{"formula": "monoclinic gallium oxide", "xc": "r²SCAN", "atomisation energy per atom [eV/atom]": 4.88, "expt.": "cohesive energy 4.94 eV per atom (heats of formation)"}
{"formula": "CaMgLa2", "sg": "P4mm", "case": "(110) surface, 7.8 Å film", "xc": "PBEsol", "E_vac − EF [eV]": 2.96}
{"formula": "defect chalcopyrite HgAl2Se4", "sg": "I-4", "case": "Hg vacancy", "xc": "r2SCAN with HSE06 band edges", "remark": "further charges may be stable", "ZPL position for electron capture by a center of charge -1 [eV]": 1.11, "reorganisation energy λ for electron capture by a centre of charge -1 [eV]": 0.31, "average vibrational quantum for electron capture by a centre of charge -1 [meV]": 40, "lower-bound estimate of the Huang–Rhys parameter S for electron trapping in charge state -1": 7.8, "classical ΔEb for nonradiative electron capture at charge -1 [eV]": 0.52, "Eem (radiative e⁻ capture, initial charge -1) [eV]": 0.81}
{"formula": "InGaO₃ II", "xc": "B3LYP", "formation energy [eV/atom]": -1.84}
{"formula": "monoclinic Y₅Mo₂S₁₂", "sg": "#12", "xc": "BEEF-vdW", "near-Fermi-level density of states (DOS, window half-width ≈ 0.4 eV) [states/eV per atom]": 0.335}
{"formula": "tetragonal SrRuSi₃", "sg": "#107", "xc": "r²SCAN", "plasma frequency [eV]": 4.38, "rms Fermi velocity ⟨v_F²⟩^(1/2) [×10⁵ m/s]": 5.76, "ρ0λ product [×10⁻¹⁶ Ω m²]": 15.4, "ωp,min [eV]": 3.87, "ħω_p (max) [eV]": 4.61, "ρλ product along the best axis [×10⁻¹⁶ Ω m²]": 13.8}
{"formula": "trigonal CsTa₃O₆(SeO₃)₂", "sg": "#164", "xc": "r²SCAN", "V/N [Å3/atom]": 15.8, "expt.": "volume 15.47 Å³/atom (293 K, diffraction)"}
{"formula": "orthorhombic Cr₃B₄", "sg": "#71", "xc": "r²SCAN", "400–700 nm absorption cross section per volume of a sphere in water in the small-particle limit [μm²/μm³]": 15, "700–1350 nm absorption cross section per volume of a sphere in water in the small-particle limit [μm²/μm³]": 4.4}
{"formula": "orthorhombic Zr₂Zn₃Sn", "sg": "#69", "xc": "r²SCAN", "unscreened plasma energy of the conduction electrons [eV]": 2.98, "lowest principal unscreened plasma frequency [eV]": 2.15, "lowest plasmon energy [eV]": 15.43, "solar absorptance of an opaque sample [%]": 49, "luminous transmittance T_lum for a 10 nm thin film [%]": 28, "width of the hyperbolic region [eV]": 0.00}
{"formula": "La2Pd12P7", "sg": "P-3", "xc": "r²SCAN", "plasma frequency [eV]": 2.77, "rms Fermi velocity ⟨v_F²⟩^(1/2) [×10⁵ m/s]": 3.20, "ρ0λ product [×10⁻¹⁶ Ω m²]": 22.4, "ωp,min [eV]": 2.22, "ħω_p (max) [eV]": 3.63, "ρλ product along the best axis [×10⁻¹⁶ Ω m²]": 13.4}
{"formula": "Ba3LaIr2O9", "sg": "C2/c", "case": "(001) surface, ending in half a plane of BaO over O", "xc": "r²SCAN", "E_vac − EF [eV]": 3.65}
{"formula": "tetragonal Mo₂Tc₅Ge₂", "sg": "#139", "xc": "r²SCAN", "V/N [Å3/atom]": 14.4}
{"formula": "orthorhombic YMgGe", "sg": "#62", "xc": "r²SCAN", "EFG Vzz (Y) [×10²¹ V/m²]": -1.99, "EFG asymmetry (Y)": 0.85, "EFG Vzz (Mg) [×10²¹ V/m²]": 0.38, "EFG asymmetry (Mg)": 0.82, "absolute value of the nuclear quadrupole coupling constant of magnesium [MHz]": 1.81, "highest nuclear quadrupole resonance frequency of magnesium [MHz]": 0.494}
{"formula": "2H-MoS2", "sg": "P63/mmc", "case": "interstitial Mo", "xc": "HSE06", "ZPL energy for hole capture by the +1 charge state [eV]": 0.82, "dFC (hole capture, initial charge state +1) [eV]": 0.05, "vertical emission energy for radiative hole capture by the +1 state [eV]": 0.77, "PL band width W(300 K) for hole capture by the +1 state [eV]": 0.12}
{"formula": "hexagonal ScHf₅", "sg": "#189", "xc": "HSE03", "near-Fermi-level density of states (DOS, window half-width ≈ 0.4 eV) [states/eV per atom]": 0.615, "highest Γ-point phonon frequency of the simulation cell [1/cm]": 217.2}
{"formula": "orthorhombic Cu₃HfS₄", "sg": "#38", "xc": "r²SCAN", "EFG Vzz (Hf) [×10²¹ V/m²]": -21.8, "EFG asymmetry (Hf)": 0.14, "absolute value of the nuclear quadrupole coupling constant of hafnium [MHz]": 1778, "highest nuclear quadrupole resonance frequency of hafnium [MHz]": 380}